Crystal  Symmetry  Case  Method  Remark  Result  observed
orthorhombic Nb8Sn  Fmmm  -  r²SCAN  -  lowest Γ-point phonon frequency excluding acoustic modes (imaginary reported as negative) 80.17 cm⁻¹  -
monoclinic MnF5  P21  -  r2SCAN+rVV10  -  net spin moment 0.33 μB per atom  -
KZr2N3  I4/mmm  -  GGA-PBEsol  -  calculated density 4.71 g/cc; decomposition energy (negative if stable) -66 meV atom⁻¹  -
tetragonal YNi2B2C  I4/mmm  -  r2SCAN+D3  -  a-axis length 3.506 Å; length of lattice vector c 10.358 Å  a = 3.529, c = 10.538 Å (300 K)
Zn2Ga2O5  C2221  -  r²SCAN  -  ΔHf -1.87 eV per atom  -
In3GaTeSe3  -  sheet  r²SCAN  -  ΔHf -0.59 eV per atom  -
tetragonal Cs2TeAt6  I4/mmm  -  HSE  -  calculated direct band gap 1.804 eV  -
junction between AlN and AlGaN (Al fraction 0.0625) grown on Al0.0625Ga0.9375N(0001)  -  -  HSE06 + SOC  -  conduction band discontinuity ΔEc (positive if higher in Al0.0625Ga0.9375N) -1.292 eV; calculated band gap of AlN 5.115 eV; calculated band gap of Al0.0625Ga0.9375N 3.355 eV  -
trigonal Ta2W3Co4  P-3m1  -  EAM (force field)  without LO-TO splitting  ω_max(Γ) 231 cm⁻¹  -
monoclinic ScHfCu  C2/m  -  r²SCAN  -  dNN(Sc–Cu) 2.78 Å; dNN(Hf–Cu) 2.82 Å  -
rhombohedral Ta3Fe4Ga  R-3m  -  r²SCAN  -  maximum local spin magnetic moment μ_spin within a sphere 1.62 μ_B  -
orthorhombic Tl2Cu2SnTe4  Fmm2  -  r2SCAN+rVV10  -  calculated density 7.58 g/cc; decomposition energy (negative if stable) 20 meV atom⁻¹; cohesive energy 3.14 eV per atom  -
tetragonal NpSi3  P4/mmm  +2.4% biaxial strain in the (001) plane  GGA-PBEsol  -  net spin moment 0.00 μB per atom  -
ferroelectric NaNO2  -  at 10 GPa  PBEsol+D3  -  calculated direct band gap 2.081 eV  NaNO2 (Imm2) at ambient pressure: optical gap 3.22 eV (77 K, optical absorption onset)
orthorhombic Mo2VSi6  C222  on the lattice of Ti2VSi6  r²SCAN  -  dimensionless electron–phonon coupling λel-ph 0.228; mean free path le of conduction electrons at 300 K 7.570 nm  -
orthorhombic CaPt5Sn2  Immm  -  r²SCAN  -  unscreened Drude ħω_p 3.77 eV; lowest principal unscreened plasma frequency 2.78 eV; lowest plasmon energy ħω_pl 12.67 eV; quasi-static Q_LSPR (−ε1/ε2) at 633 nm 0.19; solar absorptance of an opaque sample 39 %; light transmittance τv of a 10 nm layer 21 %  -
Gd2Y2O4TeF2  R-3m  -  HSE  -  calculated bandgap energy 1.72 eV  -
YAl  Pm-3m  -  r²SCAN  -  unscreened Drude ħω_p 3.78 eV; lowest plasmon energy ħω_pl 13.70 eV; interband transition threshold 0.44 eV; quasi-static Q_LSPR (−ε1/ε2) at 633 nm 0.05; solar absorptance of an opaque sample 42 %; light transmittance τv of a 10 nm layer 15 %  -
trigonal Li3CeSb2  P-3m1  +3.6% shear strain between [11-20] and [1-100]  MGGAC  -  net spin moment 0.17 μB per atom  -
KAlTe2  P42/m  -1.5% biaxial strain in the (001) plane  HSE  -  a-axis length 7.793 Å; length of lattice vector c 6.379 Å; calculated density 2.755 g/cc; ⟨dNN⟩ 2.838 Å; smallest first-neighbour distance of potassium 3.489 Å; longest center-to-vertex distance in the K coordination polyhedron 4.210 Å  -
trigonal KCaCrF6  P-31c  -  r2SCAN+U  -  absolute value of eQV_zz/h at the calcium nucleus 3.20 MHz; Ca NQR frequency ν_NQR (highest line) 0.685 MHz; electric field gradient (EFG) Vzz at chromium nuclei 0.42 ×10²¹ V/m²; Cr-site field-gradient asymmetry parameter 0.00; absolute value of eQV_zz/h at the chromium nucleus 1.54 MHz; Cr NQR frequency ν_NQR (highest line) 0.768 MHz  -
orthorhombic Mn3Pt5  Cmmm  -  r²SCAN  -  maximum atomic magnetic moment μ_max 4.04 μ_B; saturation magnetisation μ_0M_s 0.42 T; magnitude of the spin polarisation of the Fermi-level density of states 18 %; energy advantage of parallel spin alignment over the best alternative arrangement -132 meV per magnetic atom  -
In2GeTe4  I-4  -  r2SCAN and r2SCAN+rVV10  -  n (E ⊥ c) 3.287; index of refraction for c-polarized light 3.299  -
rhombohedral RaMg(CO3)2  R-3m  -  r²SCAN  -  ab-plane hole mass 1.4 m_0; effective hole mass along the crystallographic c axis 9.3 m_0  -